Computed values

* orthorhombic iron nickel boride (FeNi<sub>7</sub>B<sub>4</sub>) [Cmm2, #35], sheared by +3% between the [001] and [010] axes: PBEsol+DMFT Sommerfeld coefficient γ 36.73 mJ/(mol K²)
* trigonal La<sub>2</sub>Au<sub>6</sub>Zn intermetallic [P-3m1, #164]: r2SCAN E above hull 56 meV/atom, cohesive energy E<sub>c</sub> 3.99 eV atom⁻¹, DOS(E<sub>F</sub>) 0.42 per eV per atom, Sommerfeld parameter γ from the bare DOS at E<sub>F</sub> 8.91 mJ/(mol K²), density 13 g/cm3, formation energy per atom including spin-orbit coupling -0.669 eV atom⁻¹
* cubic stannic selenite (Sn(SeO<sub>3</sub>)<sub>2</sub>) [Pa-3, #205]: r2SCAN S<sub>vib</sub> at 50 K 21.6 J/(mol K), S<sub>vib</sub> at 100 K 61.2 J/(mol K), S<sub>vib</sub> at 200 K 135.0 J/(mol K), S<sub>vib</sub> at 298 K 195.3 J/(mol K), S<sub>vib</sub> at 600 K 326.7 J/(mol K), S<sub>vib</sub> at 1000 K 434.7 J/(mol K)
* CrB-type ZrAl [Cmcm]: r2SCAN S<sub>vib</sub> at 50 K 3.6 J/(mol K), S<sub>vib</sub> at 100 K 15.4 J/(mol K), S<sub>vib</sub> at 200 K 38.6 J/(mol K), S<sub>vib</sub> at 298 K 55.8 J/(mol K), S<sub>vib</sub> at 600 K 88.8 J/(mol K), S<sub>vib</sub> at 1000 K 114.0 J/(mol K)
* ZrSeI [Pmmn]: r2SCAN+rVV10 E above hull 7 meV/atom, cohesive energy E<sub>c</sub> 4.76 eV atom⁻¹, DOS(E<sub>F</sub>) 0.38 per eV per atom, Sommerfeld parameter γ from the bare DOS at E<sub>F</sub> 2.73 mJ/(mol K²), density 5.68 g/cm3, formation energy per atom including spin-orbit coupling -1.370 eV atom⁻¹
* hexagonal Zr<sub>3</sub>FeAl<sub>3</sub>Sn<sub>2</sub> intermetallic [P-62m, #189]: r2SCAN E above hull 94 meV/atom, cohesive energy E<sub>c</sub> 4.78 eV atom⁻¹, DOS(E<sub>F</sub>) 0.44 per eV per atom, Sommerfeld parameter γ from the bare DOS at E<sub>F</sub> 9.27 mJ/(mol K²), density 6.28 g/cm3, formation energy per atom including spin-orbit coupling -0.441 eV atom⁻¹
* hexagonal AsHf<sub>3</sub>Mo<sub>3</sub>P<sub>2</sub> [P-62m, #189]: r2SCAN E above hull 76 meV/atom, cohesive energy E<sub>c</sub> 5.95 eV atom⁻¹, DOS(E<sub>F</sub>) 0.37 per eV per atom, Sommerfeld parameter γ from the bare DOS at E<sub>F</sub> 7.83 mJ/(mol K²), density 11.01 g/cm3, formation energy per atom including spin-orbit coupling -0.883 eV atom⁻¹
* tetragonal LiPd<sub>2</sub>Ga intermetallic [I4/mmm, #139]: r2SCAN, harmonic, at constant volume isochoric heat capacity at 298 K from r2SCAN harmonic lattice dynamics 90.4 J/(mol K)
* tetragonal HfMoSn intermetallic [I4/mmm, #139]: PBEsol+DMFT Sommerfeld coefficient γ 6.225 mJ/(mol K²)
* Ag3PdSc3O8 [C2/m]: r2SCAN heat capacity at 50 K and constant volume 64 J/(mol K), heat capacity at 100 K and constant volume 128 J/(mol K), heat capacity at 200 K and constant volume 236 J/(mol K), heat capacity at 298 K and constant volume 296 J/(mol K), heat capacity at 600 K and constant volume 351 J/(mol K), heat capacity at 1000 K and constant volume 366 J/(mol K)
* hexagonal titanium(II) selenide (TiSe) [P6<sub>3</sub>/mmc, #194], uniaxial strain ε = +0.5% along [0001]: PBEsol+DMFT Sommerfeld coefficient γ 3.474 mJ/(mol K²)
* tetragonal TiHg intermetallic [P4/mmm, #123]: r2SCAN E above hull 0.0 meV/atom, cohesive energy E<sub>c</sub> 2.70 eV atom⁻¹, DOS(E<sub>F</sub>) 0.67 per eV per atom, Sommerfeld parameter γ from the bare DOS at E<sub>F</sub> 3.16 mJ/(mol K²), density 11.09 g/cm3, formation energy per atom including spin-orbit coupling -0.197 eV atom⁻¹
* orthorhombic Ti<sub>6</sub>VZn<sub>5</sub> intermetallic [Cmmm, #65]: r2SCAN E above hull 19 meV/atom, cohesive energy E<sub>c</sub> 3.55 eV atom⁻¹, DOS(E<sub>F</sub>) 0.49 per eV per atom, Sommerfeld parameter γ from the bare DOS at E<sub>F</sub> 13.9 mJ/(mol K²), density 5.96 g/cm3
* monoclinic At<sub>5</sub>Ce<sub>4</sub>P [C2/m, #12]: r2SCAN+rVV10 E above hull 0.0 meV/atom, DOS(E<sub>F</sub>) 0.34 per eV per atom, Sommerfeld parameter γ from the bare DOS at E<sub>F</sub> 8.0 mJ/(mol K²), density 7.21 g/cm3
* tetragonal cobalt hafnium germanide (Co<sub>2</sub>HfGe<sub>2</sub>) [I4/mmm, #139]: PBEsol+DMFT Sommerfeld coefficient γ 9.945 mJ/(mol K²)
* triclinic Pt<sub>2</sub>S<sub>6</sub>SeTeV<sub>2</sub> [P1, #1]: PBEsol+DMFT Sommerfeld coefficient γ 70.72 mJ/(mol K²)
* rhombohedral Ge<sub>2</sub>MgNiO<sub>6</sub> [R3, #146], element: O: harmonic phonons in HSE06 (as a correction to r2SCAN's, with PBEsol+U's Born charges) first phononic band gap edge ratio ω<sub>top</sub>/ω<sub>bottom</sub> from HSE06 (1 when there is no gap) 1, E<sub>ZPE</sub> from HSE06 phonons 78.0 meV/atom, phonon entropy at 298 K calculated with the HSE06 hybrid functional 145 J/(mol K), heat capacity at 298 K in the harmonic approximation (HSE06) 177 J/(mol K), O-projected mean phonon frequency ⟨ω⟩ from HSE06 510 cm⁻¹, HSE06 mean force constant of O 268 N/m
* tetragonal vanadium selenide (V<sub>3</sub>Se) [I-42m, #121], uniaxial strain ε = +1.5% along [001]: PBEsol+DMFT Sommerfeld coefficient γ 15.268 mJ/(mol K²)
* tetragonal TiNiCo<sub>2</sub> intermetallic [P4/mmm, #123]: PBEsol+DMFT Sommerfeld coefficient γ 25.216 mJ/(mol K²)
* L12 Pd3Sn [Pm-3m]: PBEsol+DMFT Sommerfeld coefficient γ 1.524 mJ/(mol K²)
* monoclinic BaBi intermetallic [C2/m, #12]: PET-OMAD-S (machine-learned potential) lowest ω<sub>opt</sub>(Γ) (< 0 if imaginary) 33.95 cm⁻¹, average linear thermal expansion coefficient at 300 K 20.57 ppm/K, macroscopic Grüneisen parameter at 300 K 1.552, isobaric heat capacity at 300 K 50.84 J/(mol K), third-law entropy at 298.15 K 111.62 J/(mol K)
* tetragonal lanthanum ruthenium phosphide (LaRu<sub>2</sub>P<sub>2</sub>) [I4/mmm, #139]: r2SCAN E above hull 0.0 meV/atom, cohesive energy E<sub>c</sub> 5.81 eV atom⁻¹, DOS(E<sub>F</sub>) 0.54 per eV per atom, Sommerfeld parameter γ from the bare DOS at E<sub>F</sub> 6.35 mJ/(mol K²), density 7.53 g/cm3; vs experiment: Sommerfeld coefficient = 11.5 mJ/(mol K²) (by heat capacity, on single crystals)
* cubic niobium aluminum nitride (Nb<sub>3</sub>Al<sub>2</sub>N) [P4<sub>1</sub>32, #213]: r2SCAN heat capacity at 50 K and constant volume 15.6 J/(mol K), heat capacity at 100 K and constant volume 57.6 J/(mol K), heat capacity at 200 K and constant volume 106.8 J/(mol K), heat capacity at 298 K and constant volume 126.0 J/(mol K), heat capacity at 600 K and constant volume 142.8 J/(mol K), heat capacity at 1000 K and constant volume 147.0 J/(mol K)
* tetragonal chromium silicide (Cr<sub>3</sub>Si<sub>4</sub>) [I4/mmm, #139]: r2SCAN E above hull 64 meV/atom, cohesive energy E<sub>c</sub> 4.35 eV atom⁻¹, DOS(E<sub>F</sub>) 0.36 per eV per atom, Sommerfeld parameter γ from the bare DOS at E<sub>F</sub> 5.95 mJ/(mol K²), density 5.49 g/cm3
* hexagonal Dy(OH)3 [P63/m]: r2SCAN S<sub>vib</sub> at 50 K 7.0 J/(mol K), S<sub>vib</sub> at 100 K 24.5 J/(mol K), S<sub>vib</sub> at 200 K 67.2 J/(mol K), S<sub>vib</sub> at 298 K 105.7 J/(mol K), S<sub>vib</sub> at 600 K 192.5 J/(mol K), S<sub>vib</sub> at 1000 K 265.3 J/(mol K); vs experiment: Dy(OH)3 (amorphous): standard entropy = 151 J/(mol K)
* hexagonal tantalum monophosphide (TaP) [P6<sub>3</sub>/mmc, #194]: a learned potential, harmonic, at constant volume, without any electrons' part, on a structure that the potential relaxed and DFT didn't constant-volume heat capacity C<sub>V</sub> at 298 K (MLIP, harmonic approximation) 43.6 J/(mol K)
* Nb5Fe [P4/mmm]: PBEsol+DMFT Sommerfeld coefficient γ 20.430 mJ/(mol K²)
* orthorhombic Au<sub>4</sub>ZnIn intermetallic [Imma, #74]: r2SCAN E above hull 45 meV/atom, cohesive energy E<sub>c</sub> 3.07 eV atom⁻¹, DOS(E<sub>F</sub>) 0.29 per eV per atom, Sommerfeld parameter γ from the bare DOS at E<sub>F</sub> 4.08 mJ/(mol K²), density 14.81 g/cm3, formation energy per atom including spin-orbit coupling -0.149 eV atom⁻¹
* monoclinic mercury bismuth antimonide (HgBiSb) [C2/m, #12]: r2SCAN+rVV10 E above hull 61 meV/atom, cohesive energy E<sub>c</sub> 1.98 eV atom⁻¹, DOS(E<sub>F</sub>) 0.22 per eV per atom, Sommerfeld parameter γ from the bare DOS at E<sub>F</sub> 1.56 mJ/(mol K²), density 9.72 g/cm3, formation energy per atom including spin-orbit coupling 0.072 eV atom⁻¹
* tetragonal Nb<sub>5</sub>Pd<sub>2</sub> intermetallic [I4/mmm, #139], (100) facet, slab thickness = 4.9 Å: PBEsol+DMFT Sommerfeld coefficient γ 14.042 mJ/(mol K²)
* Pd4Pt5Ga4 [I4/m]: r2SCAN E above hull 30 meV/atom, cohesive energy E<sub>c</sub> 4.88 eV atom⁻¹, DOS(E<sub>F</sub>) 0.38 per eV per atom, Sommerfeld parameter γ from the bare DOS at E<sub>F</sub> 11.6 mJ/(mol K²), density 14.46 g/cm3, formation energy per atom including spin-orbit coupling -0.539 eV atom⁻¹
* cubic Hf<sub>6</sub>SnBi intermetallic [Pm-3, #200]: r2SCAN E above hull 75 meV/atom, cohesive energy E<sub>c</sub> 5.61 eV atom⁻¹, DOS(E<sub>F</sub>) 1.20 per eV per atom, Sommerfeld parameter γ from the bare DOS at E<sub>F</sub> 22.64 mJ/(mol K²), density 13.24 g/cm3, formation energy per atom including spin-orbit coupling -0.132 eV atom⁻¹